Experimental results

SmGe2Ru2 (I4/mmm, Z = 2, diffraction) by measurement -> cell volume V 177.6 Å³, or 17.76 Å³ per atom
Ba2SmInTe5 (Cmc21, Z = 4, 153 K, diffraction) by measurement -> cell volume V 1287 Å³, or 35.76 Å³ per atom
Cu2Sb (P4/nmm, 6 atoms per cell, diffraction) by measurement -> cell volume V 97.7 Å³, or 16.28 Å³ per atom
Na3Si17 (Fd-3m, Z = 8, single crystal, X-ray diffraction from) by measurement -> cell volume V 3188 Å³, or 19.92 Å³ per atom
TbMo6Se8 (rhombohedral, R-3, Z = 3, hexagonal axes) by measurement -> cell volume V 906.8 Å³, or 20.15 Å³ per atom
UGeS (P4/nmm, Z = 2, diffraction) by measurement -> cell volume V 120.6 Å³, or 20.11 Å³ per atom
ThGe (Fm-3m, Z = 4, diffraction) by measurement -> cell volume V 221.8 Å³, or 27.72 Å³ per atom
Mo5Si3 (W5Si3 type, I4/mcm, Z = 4) by measurement -> cell volume V 453.5 Å³, or 14.17 Å³ per atom